With r²SCAN, we obtain for LaAu₂Zn [Cmcm] a theoretical electronic band gap of 0.00 eV. With HSEsol, we obtain for LaZnGa [P63/mmc] a theoretical electronic band gap of 0.00 eV. With HSE, we obtain for β-technetium(III) chloride a theoretical electronic band gap of 1.76 eV. Calculations on ordered Mg₀.₁₂₅Zn₀.₈₇₅O [Cm] with HSE yield a theoretical electronic band gap of 2.82 eV. Calculations on C₉H₆O₄Zn [P2₁/c] with HSE yield a theoretical electronic band gap of 3.99 eV. Calculations on Nb₄InC₂P [P6̄m2] with HSE yield a theoretical electronic band gap of 0.00 eV. Calculations on NaLiGeSe3 [Cmcm] with HSE yield a theoretical electronic band gap of 0.85 eV. Calculations on cubic potassium tantalum oxide with HSE yield a theoretical electronic band gap of 3.59 eV. In experiments on it, the band gap is 3.6 eV (perovskite). Calculations on SrCoNbO5 [C2/c] with HSE yield a theoretical electronic band gap of 2.82 eV. Calculations on MgCuAgSnTe₄ [P2] ((2+2) SL) with HSE yield a theoretical electronic band gap of 0.00 eV. With rev-vdW-DF2, we obtain for silver aluminum disulfide [P4̄m2] (under 0.5 GPa pressure) a theoretical electronic band gap of 1.44 eV. Experiment gives AgAlS2 (I-42d) a band gap of 3.19 eV (the energy of the direct band-edge exciton, at 300 K, by thermoreflectance spectroscopy, on a single crystal). With HSE, we obtain for NaTlCl3 [R3] a theoretical electronic band gap of 2.79 eV. With HSE, we obtain for AgAlGeO₄ [I4̄] (-1.2% biaxial strain parallel to (001)) a theoretical electronic band gap of 2.28 eV. With r2SCAN+rVV10, we obtain for ordered Cs₀.₅Rb₀.₅YS₂ [P6̄m2] a theoretical electronic band gap of 2.61 eV. With LDA (VWN), we obtain for Li₂CaOSe [P4/mmm] a theoretical electronic band gap of 2.46 eV. Calculations on Rh₄Cu(101̄1) surface [R3̄m] (6.9 Å slab) with HSE yield a theoretical electronic band gap of 0.00 eV. With DD-r2SCANH with spin-orbit coupling, we obtain for Pb₂TiO₄ [P4₂/mbc] a theoretical electronic band gap of 3.04 eV. Calculations on VO₂(IO₃) [P2] with r2SCAN+D4 yield a theoretical electronic band gap of 1.37 eV. Calculations on Sr2Ca2SbBiO [I4mm] (+1% uniaxial strain along [001]) with DD-r2SCANH yield a theoretical electronic band gap of 1.78 eV. With HSE, we obtain for K4La3NpS8 [R-3m] a theoretical electronic band gap of 2.04 eV. Calculations on Ti₃Rh₅ [Pbam] with r²SCAN yield a theoretical electronic band gap of 0.00 eV. Calculations on AuTeSe [P2/c] with r2SCAN+rVV10 yield a theoretical electronic band gap of 0.00 eV. With HSE, we obtain for Ga₂F₃ [C2/m] (under 4 GPa pressure) a theoretical electronic band gap of 3.02 eV. With HSE, we obtain for C₁₈H₁₄O₄ [P1̄] a theoretical electronic band gap of 2.76 eV. Calculations on Ca₂Ni₃RhSn₄ [P4̄m2] with r²SCAN yield a theoretical electronic band gap of 0.00 eV. With GW (G₀W₀@r2SCAN), we obtain for MgAs₂ [I4₁22] a theoretical electronic band gap of 1.72 eV. With GGA-PBEsol, we obtain for Sc₆ZnAl₅(010) surface [Cmmm] (7.1 Å slab) a theoretical electronic band gap of 0.00 eV. With HSE, we obtain for RbCrSnCl₆ [P312] a theoretical electronic band gap of 2.74 eV. Calculations on Zr2TaRu6Al3 [Cmmm] (on the lattice of Zr2TaRu6In3) with r2SCAN+SOC yield a theoretical electronic band gap of 0.00 eV. With HSE, we obtain for pyrochlore-type scandium pyrosilicate a theoretical electronic band gap of 5.68 eV. With HSE, we obtain for LaCe₂YP₄ [P2/m] a theoretical electronic band gap of 0.00 eV. Calculations on CeS3 [Cmcm] with HSE yield a theoretical electronic band gap of 1.39 eV.